At the G₀W₀@r2SCAN level, defect chalcopyrite mercury indium selenide (structure from r2SCAN with the rVV10 vdW correction) shows a calculated bandgap energy of 1.70 eV. When it is measured, the band gap is 1.45 eV.
At the r2SCAN+rVV10 level, La8GeSb5 (No. 82) shows a calculated bandgap energy of 0.00 eV.
According to r²SCAN, CrPt4Cu3 (No. 139) has a heat of formation of -0.25 eV per atom.
According to r²SCAN, SrMg3Rh2 (No. 191) has a cell volume per atom of 20.8 Å3/atom.
At the r²SCAN level, PbTi2SnO6 (Amm2) shows a B_0 of 75 GPa.
According to r2SCAN+U, Ra2BiFeO6 (No. 225) has a conduction-band effective mass of 0.21 m_e.
At the r²SCAN level, Pd3Au2In2 (No. 12) shows a palladium 4d occupation number per atom of 9.4, a Pd 4d-band center vs. E_F (occupied states) of -2.64 eV, a gold 5d occupation number per atom of 9.6, an Au 5d-band center vs. E_F (occupied states) of -4.75 eV, an indium 5s occupation number per atom of 1.1 and an In 5s-band center vs. E_F (occupied states) of -6.33 eV.
According to r²SCAN, barium digermanate (BaGe2O5) (No. 64) (temperature: 600 K) has a median group speed of heat-carrying modes in the direction of poorest heat conduction of 2.1 km/s and a median relaxation time of heat-carrying phonons along the lowest-κ direction of 7.9 ps.
At the r²SCAN level, Sr2Au3InGa4 (P-4m2) shows an unscreened Drude plasma energy of 5.20 eV, a smallest eigenvalue of the unscreened plasma frequency tensor of 4.15 eV, an energy of the lowest plasmon mode of 12.30 eV, a plasmonic figure of merit −ε′/ε″ at 633 nm of 0.19, a total solar absorptance of an opaque surface of 34 % and a visible light transmittance of a 10 nm film of 25 %.
According to r²SCAN, delafossite PtCoO2 (biaxially strained by -1.5% in the (10-10) plane) has a lowest optical phonon frequency at Γ (imaginary shown as negative) of 165.3 1/cm.
At the PBEsol level, HfNbInC (No. 164) shows a heat of formation of -0.64 eV per atom.
According to PET-OMat-S (machine-learned potential), AuSn2In (I-4m2) has a lowest optical phonon frequency at Γ (imaginary shown as negative) of 18.73 1/cm.